DFT results

According to r²SCAN+U, La2Co2O7 (I-4) has a field gradient Vzz (La) of -20.3 ×10²¹ V/m², a field gradient's asymmetry (La) of 0.35, a quadrupole coupling size (La) of 101 MHz, a highest NQR line (La) of 21.4 MHz, a field gradient Vzz (Co) of 8.61 ×10²¹ V/m² and a field gradient's asymmetry (Co) of 0.09.
At the r2SCAN meta-GGA level, monoclinic Sc5O2 (C2/c) (remark: metallic, and in good metals electrons carry most of the heat) shows a bulk over shear modulus of 1.59, a longitudinal sound speed of 7.19 km/s, a transverse sound speed of 4.21 km/s, a mean sound speed of 4.66 km/s, a Debye temperature of 543 K and a minimum lattice thermal conductivity of 1.3 W/(m K).
At the r2SCAN meta-GGA level, the 119Sn Mössbauer parameters of tetragonal LaRh5SnP2 (P4/mmm) shows an isomer shift against CaSnO3 or SnO2 (Sn) of 1.47 mm/s, a quadrupole splitting (Sn) of 0.56 mm/s, a field gradient Vzz (Sn) of -6.80 ×10²¹ V/m² and a field gradient's asymmetry (Sn) of 0.00.
According to HSE06 hybrid DFT, Cs2Mg(SeO4)2·6H2O Tutton's salt has a computed band gap of 6.19 eV.
According to r2SCAN meta-GGA, the (011) surface of HgS (Pnma) has a surface energy of 0.16 J/m².
At the r2SCAN meta-GGA level, MoSi2-type Zr2Pd shows a nearest neighbours (Zr–Pd) of 2.90 Å.
At the r²SCAN with HSE06 band edges level, substitutional S on the F site (S_F) in alpha-gallium(III) fluoride (remark: further charges may be stable) shows a zero phonon line (hole capture at charge -1) of 5.62 eV, a relaxation energy (hole capture at charge -1) of 1.42 eV, a mean phonon energy (hole capture at charge -1) of 51 meV, a lower bound on the Huang Rhys factor (hole capture at charge -1) of 27.8, a classical barrier to nonradiative capture (hole capture at charge -1) of 3.10 eV and an emission peak if radiative (hole capture at charge -1) of 4.20 eV.
At the r2SCAN meta-GGA level, dilute-limit Zn incorporation in tetragonal tungsten silicide (remark: it replaces Si) shows a heat of solution at saturation of 0.45 eV and a change of volume of 1.9 Å³ per solute atom.
According to r2SCAN meta-GGA, V2SnC MAX phase has a sizes of spin moments (with spin-orbit coupling, V) of 0.20 μB.
At the r²SCAN+rVV10 level, monoclinic Cu2InTe2S (Cc) shows an elastic constant (C11) of 94.3 GPa, an elastic constant (C12) of 48.2 GPa, an elastic constant (C13) of 43.2 GPa, an elastic constant (C22) of 97.2 GPa, an elastic constant (C23) of 43.7 GPa and an elastic constant (C33) of 96.9 GPa.
According to HSE06 hybrid DFT, interstitial Cu in amorphous GeO2 (mean over sites) (remark: this method missed its lab check; a learned potential made the glass; often inside a band) has a vertical level above valence band (charge +1 to +2) of 0.16 eV and a vertical level below conduction band (charge +1 to +2) of 5.00 eV.
At the HSE06 hybrid DFT level, Ag2HgSiSe4 (I-4) shows an energy of formation of -0.37 eV per atom.
According to r²SCAN+rVV10, orthorhombic SbSeI (antimony selenide iodide) (Pnma) (600 K) has a lattice thermal conductivity of 0.66 W/(m K), an isotopically pure lattice thermal conductivity of 0.66 W/(m K), a lattice thermal conductivity in 100 nm grains of 0.60 W/(m K), a lattice thermal diffusivity of 0.51 mm²/s, an isochoric heat capacity of 1.29 MJ/(m³ K) and a heat capacity weighted anharmonic linewidth percent of frequency of 7.0.
At the r2SCAN meta-GGA level, orthorhombic Cu2Au4Ge (Cmmm) shows an electrons per atom (filled shells, Cu 3d) of 9.8, a band centre from the Fermi level (filled shells, Cu 3d) of -2.95 eV, an electrons per atom (filled shells, Au 5d) of 9.7, a band centre from the Fermi level (filled shells, Au 5d) of -4.52 eV, an electrons per atom (filled shells, Ge 4s) of 1.6 and a band centre from the Fermi level (filled shells, Ge 4s) of -9.29 eV.
At the HSE06 hybrid DFT level, a slab model of the (11-20) surface of SrHgO2 (about 12 Å thick, with zinc in place of the outermost mercury) shows a computed band gap of 3.76 eV.
At the DD-r²SCANH level, wolframite-type MgMoO4 (P2/c) shows a computed widest gap near the Fermi level of 4.749 eV and a computed gap between filled and empty levels of 4.749 eV. Experimentally, MgMoO4 (C2/m) has a band gap of 4.97 eV (single crystal, optical absorption edge).
According to r²SCAN+U, Rb3CaNp2O9 (P3m1) has a mean Bader charge (Rb) of 0.85 e, a mean Bader charge (Ca) of 1.62 e, a mean Bader charge (Np) of 2.86 e and a mean Bader charge (O) of -1.10 e.
At the r2SCAN meta-GGA level, cubic LiCu2Si (Fm-3m) shows a resistivity at 300 K of a square wire 8 nm wide in r2SCAN, with any correction for spin-orbit coupling of 16.0 μΩ cm, a Drude lifetime of the electrons at 300 K in r2SCAN, with any correction for spin-orbit coupling of 15.1 fs, a phonon-limited resistivity at 77 K by Ziman's formula of 0.76 μΩ cm, a plasma energy in r2SCAN, with any correction for spin-orbit coupling of 7.76 eV, a rise of the phonon-limited resistivity with temperature at 300 K in r2SCAN, with any correction for spin-orbit coupling of 0.381 % per K and a ratio of the highest to the lowest resistivity by direction in r2SCAN, with any correction for spin-orbit coupling of 1.00.
At the r²SCAN+rVV10, harmonic level, stibnite-type bismuth sulphide shows a highest phonon at Γ with LO-TO splitting of 305 cm⁻¹.
At the r2SCAN meta-GGA level, orthorhombic ScMg2Rh (Cmcm) shows a unscreened plasma energy of free electrons of 4.21 eV, a least unscreened plasma energy over polarisations of 4.03 eV, a lowest plasmon of 11.16 eV, a plasmonic quality −ε1/ε2 at 633 nm of 0.30, a sunlight absorbed by an opaque piece of 39 % and a daylight through a 10 nm film of 32 %.
At the r²SCAN+rVV10 level, monoclinic Ge2S3Se (Pm) (biaxial ε_∥ = -1%, (100) plane) (remark: without LO-TO splitting) shows a top optical phonon of 388 cm⁻¹.
According to DFT-LDA, hexagonal HoSH (P-6m2) has a net moment of 1.32 μB per atom.
According to r²SCAN+rVV10, monoclinic C6H5Cl2NO (P2_1/c) has an energy of formation of -0.27 eV per atom.
According to WC, D022 niobium trialuminide (I4/mmm) has a lowest optical phonon at the zone centre (negative if imaginary) of 171.0 cm⁻¹.
At the r²SCAN+U level, triclinic VSb4O12 (P1) shows a nearest neighbours (V–O) of 1.80 Å and a nearest neighbours (Sb–O) of 1.88 Å.
According to r2SCAN meta-GGA, tetragonal ZnBeSe2 (I-42d) has a mean Bader charge (Zn) of 0.83 e, a mean Bader charge (Be) of 1.64 e and a mean Bader charge (Se) of -1.23 e.
According to r²SCAN+rVV10, orthorhombic Ba4AuTe3 (Pmmm) has a states at Fermi level with spin-orbit coupling of 0.51 per eV per atom.
At the r2SCAN meta-GGA level, Ba3Ga3TaSi2O14 (P321) shows a largest shear thickness coupling k2 of 4.8 %, a largest clamped film e31f of 0.67 C/m² and a largest harvesting figure of 4.4 GPa.
At the r2SCAN meta-GGA level, rhombohedral HfZrCN (R3m) shows a plasma frequency of 6.54 eV, a rms Fermi velocity of 9.16 ×10⁵ m/s, a resistivity times mean free path of 10.9 ×10⁻¹⁶ Ω m², a lowest plasma frequency of 6.41 eV, a highest plasma frequency of 6.61 eV and a resistivity times mean free path along best axis of 10.8 ×10⁻¹⁶ Ω m².
At the DFT (PBEsol) level, Nb3Co2Cu (P-3m1) (-1% uniaxial strain along [11-20]) shows a volume of 13.9 Å³ per atom.
At the r2SCAN meta-GGA level, cubic Rh2CrGa (Fm-3m) (remark: metallic, and in good metals electrons carry most of the heat) shows a bulk over shear modulus of 4.43, a longitudinal sound speed of 5.19 km/s, a transverse sound speed of 2.16 km/s, a mean sound speed of 2.45 km/s, a Debye temperature of 305 K and a minimum lattice thermal conductivity of 0.93 W/(m K).
According to HSE06 hybrid DFT, Ba2IrO4 (I4/mmm) (+0.5% biaxial strain in the (110) plane) has a lowest optical phonon at the zone centre (negative if imaginary) of 92.01 cm⁻¹.